[r2SCAN+U] Ni3TeO6 (Ia-3): average volume per atom = 10.8 Å3/atom; vs measured: Ni3TeO6 (R3): volume 10.34 Å³/atom (diffraction)
[PET-MAD-S 1.6 (machine-learned potential)] V2In (I4/mmm) (remark: without LO-TO splitting): ω_max(Γ) = 324 1/cm
[PBEsol+DMFT at 600 K with a fixed double counting] hexagonal Hf5CoSn3 (P63/mcm): relative DMFT spectral weight of the magnetic ions at the poorer gap edge (taken as 0 for no gap or a gap set by a wide band) = 0.00 %
[r2SCAN] monoclinic La2NbO4 (Cm): largest atom-resolved magnetic moment = 0.12 μB, volume magnetization μ_0M = 0.02 T, Fermi-level spin polarization magnitude = 4 %
[r2SCAN] tetragonal Ba3Yb2O5Te (P4/mmm): E(VB) − E(VB−1) in the spin channel of the valence-band maximum = 0.03 eV
[r2SCAN with HSE06 band edges] niningerite (magnesium sulphide), S vacancy (V(S)) (remark: further charges may be stable): zero-phonon line for hole capture in charge state +1 = 2.09 eV, reorganisation energy λ for hole capture by a centre of charge +1 = 0.80 eV, mean phonon energy ħω for hole capture at q = +1 = 38 meV, lower-bound Huang-Rhys factor for capture of a hole by the defect with charge +1 = 20.8, classical barrier ΔE_b for non-radiative hole capture in the +1 charge state = 0.53 eV, peak photon energy emitted if hole capture by the +1 charge state is radiative = 1.30 eV
[r2SCAN] rhombohedral barium hexafluororhodate(IV) (BaRhF6) (R-3): energy above hull (E_hull) = 0.0 meV per atom, cohesive energy E_c = 4.35 eV/atom, mass density = 5.20 g/cc
[r2SCAN] Mn8Sn5 (Pnma): modulus of rigidity (G) = 44 GPa, elastic modulus = 107 GPa
[r2SCAN+rVV10] Cs2TiTe3 (Cmcm): mass density = 4.62 g/cc, ΔE vs. competing phases = -25 meV per atom, cohesive energy E_c = 3.47 eV/atom
[r2SCAN] CaFe6Al6 (Immm): net magnetization = 0.91 μ_B/atom
[HSE06 + spin-orbit coupling] GaSb/Cd0.8125Mg0.1875S0.4375Se0.5625 on GaSb(110): valence band step from Cd0.8125Mg0.1875S0.4375Se0.5625 to GaSb = 1.79 eV, computed band gap of GaSb = 0.593 eV, computed band gap of Cd0.8125Mg0.1875S0.4375Se0.5625 = 1.81 eV
[r2SCAN] (110) monoclinic Fe5B2 surface (C2/c): work function φ = 4.06 eV
[r2SCAN+rVV10] monoclinic TaNi2Te2S (P21/m): abs. cross section per particle volume (small sphere in water, 400–700 nm) = 11 μm²/μm³, abs. cross section per particle volume (small sphere in water, 700–1350 nm) = 4.5 μm²/μm³
[r2SCAN] tetragonal neodymium oxyhydride (NdHO) (P4/nmm): static ε_r = 15.6
[r2SCAN+rVV10, without spin-orbit coupling, over all directions] monoclinic KTlGeSe3 (C2/m): CBM effective mass = 1.00 mₑ
[r2SCAN] CuPt-type PtAg: C11 = 317 GPa, C12 = 133 GPa, C13 = 119 GPa, C33 = 267 GPa, C44 = 33.6 GPa, C14 = -15.1 GPa
[PBEsol] hexagonal Be2Ta (P6/mmm): ρλ figure of merit for basal-plane transport = 21.09 10⁻¹⁶ Ω m², (ρλ)_c = 6.410 10⁻¹⁶ Ω m²
[PBEsol] monoclinic ordered SnS0.75Te0.25 (C2/c): mass density = 5.705 g/cc, mean nearest-neighbour distance = 2.849 Å, cell length a = 8.225 Å, unit-cell edge length b = 16.80 Å, cell parameter along the c axis = 7.160 Å, angle between the a and c axes of the conventional cell = 124.7 deg
[r2SCAN+U] tetragonal Fr2CrF5 (P4/mmm): largest magnetic moment from the spin density integrated over an atomic sphere = 2.39 μB
[PBEsol] tetragonal HfTiNbPd (P4mm): lowest optical phonon frequency at Γ (imaginary shown as negative) = 115.8 1/cm
[r2SCAN+U] Fr2PuO4 (I4/mmm): average volume per atom = 21.5 Å3/atom
[r2SCAN] tetragonal MgCrIr2 (P4/mmm): largest magnetic moment from the spin density integrated over an atomic sphere = 2.42 μB
[B1WC] rhombohedral AlBN2 (R3m), at 3 gigapascals: computed smallest direct gap = 5.283 eV
[r2SCAN] CsZnGaF6 (Imma): electron DOS mass m_de = 0.49 mₑ, conduction-band effective DOS at 300 K = 8.5e+18 cm⁻³, energy difference between the first and second conduction bands = 3.25 eV, m_h* = 2.3 mₑ, hole density-of-states effective mass = 2.7 mₑ, effective density of states for holes at T = 300 K = 1.1e+20 cm⁻³
[rVV10] orthorhombic AtIBr2 (Cmc21), at 4 gigapascals: average volume per atom = 32.9 Å3/atom
[r2SCAN+rVV10 with HSE06 band edges] rhombohedral ordered Mg0.5Cd0.5Se (R3m), Se-on-Cd antisite (Se(Cd)) (remark: further charges may be stable): charge-state transition level (2+/+) referenced to the VBM = 0.25 eV, charge-state transition level (2+/+) under the CBM = 2.06 eV, charge-state transition level (+/0) referenced to the VBM = 0.63 eV, charge-state transition level (+/0) under the CBM = 1.68 eV, charge-state transition level (0/2-) referenced to the VBM = 1.76 eV, charge-state transition level (0/2-) under the CBM = 0.55 eV
[r2SCAN] Ta6Mn7 (R-3m): net magnetization = 0.00 μ_B/atom
[r2SCAN+rVV10] orthorhombic VCr2C2 (Cmcm), spin-restricted: average volume per atom = 9.1 Å3/atom; vs measured: VCr2C2 (Cmcm): volume 9.27 Å³/atom (diffraction)
[r2SCAN+rVV10] (001) monoclinic Ba8AgN2 surface (C2/m), terminated by Ag over 3 Ba: work function φ = 2.77 eV
[HSE03] tetragonal PtNiAl2 (I-4m2): average volume per atom = 13.2 Å3/atom
[r2SCAN+U] rhombohedral Mn3TiP6Te2O24 (R3): Ti-site V_zz = -0.33 ×10²¹ V/m², EFG asymmetry (Ti) = 0.00, magnitude of C_Q(Ti) = 1.96 MHz, highest zero-field quadrupole resonance frequency of the Ti nuclei = 0.420 MHz
[r2SCAN] rhombohedral U4C2N (R-3m): net magnetization = 0.00 μ_B/atom